Ag1 Ba1 Bi1 Te3 in P21/m, No. 11 by r2SCAN + spin-orbit coupling (remark: The undoped crystal's own electrons and holes change the coefficient by 10 μV/K or more up to 10¹⁸ per cm³ at 300 K, up to 10¹⁹ at 600 K and up to 10²⁰ at 900 K, and the second set's often at heavier doping and lower temperature too. Those values, of which some even have their sign reversed, hang on the gap, and on giving electrons and holes the same relaxation time. r2SCAN usually makes a gap too narrow. HSE06 gives these bands a gap of 0.54 eV) → smallest eigenvalue of the σ/τ tensor at zero doping and 300 K 0.00021 ×10¹⁸ per Ω m s, smallest eigenvalue of the σ/τ tensor at zero doping and 600 K 0.0094 ×10¹⁸ per Ω m s
Ga2 P4 Sr3 in C2/c, No. 15 by r2SCAN shifted to the HSE06 gap → index of refraction at 40° to the a-axis for a wavelength of 589 nm 3.15, refractive index (589 nm, 40° from c) 3.28, n (E ∥ b, λ = 589 nm) 3.41
Mo1 Nb1 Zr1 in Imma, No. 74 by DFT (r2SCAN) → ρλ along the worst axis 12.0 ×10⁻¹⁶ Ω m²
O5 Sb2 in C2/c, No. 15 by MACE-MPA-0 (machine-learned potential) → lowest zone-centre optic mode frequency (negative when imaginary) 110.0 cm-1
C1 Hf1 Li1 O7 P1 in Pmn21, No. 31 by DFT (r2SCAN) → ⟨q_Bader⟩(Li) 0.92 e, ⟨q_Bader⟩(Hf) 2.82 e, ⟨q_Bader⟩(C) 2.35 e, ⟨q_Bader⟩(P) 3.93 e, ⟨q_Bader⟩(O) -1.43 e
Cs1 H1 in Pm-3m, No. 221, +1% biaxial strain in the (111) plane by PET-OMAD-S (machine-learned potential) → atomic volume 26.3 Å³ per atom [experiment: unstrained Cs1 H1 (Fm-3m): volume 32.40 Å³/atom (diffraction)]
O3 Rb1 Re1 S1 in P21/c, No. 14 by DFT (r2SCAN) → hydrostatic pressure coefficient of the energy gap -49.6 meV/GPa, computed volume deformation potential of the band gap aV 0.72 eV, computed derivative of the smallest direct gap with respect to ln V 0.72 eV, bulk modulus of elasticity 14.6 GPa
C9H7ClN2S2 in P21, No. 4 by r2SCAN+rVV10 shifted to the HSE06 gap → refractive index in the long-wavelength limit 2.05, electronic part of the relative permittivity (εel) 4.19, n(589 nm) 2.38, long-wavelength refractive-index anisotropy 0.560, birefringence Δn at 589 nm 1.016, direct absorption onset at α = 1 μm⁻¹ 2.49 eV
Br8 Li2 Sn3 in C2/m, No. 12 by r2SCAN+rVV10 → convex hull distance ΔE_hull 58 meV/atom, cohesive energy Ec 3.01 eV atom⁻¹, calculated density 4.10 g/cc, E_form (SOC) -1.042 eV atom⁻¹
Br5 Na1 Tl4 in Immm, No. 71 by r2SCAN + spin-orbit coupling → spin splitting of the valence band 0.00 meV, coefficient α of the SOC-induced valence-band spin splitting 0.00 eV Å, magnitude of the conduction-band spin splitting 0.00 meV, spin-splitting coefficient α for conduction electrons 0.00 eV Å
B1 Co2 in I4/mcm, No. 140, Cu at infinite dilution by DFT (r2SCAN) (remark: it replaces Co) → dissolution energy at saturation 0.74 eV, solute-induced volume change 0.8 Å³ per solute atom
Co2 Pd1 Se12 Ta4 in C2/m, No. 12 by r2SCAN+rVV10 → g(EF) 0.054 per eV per atom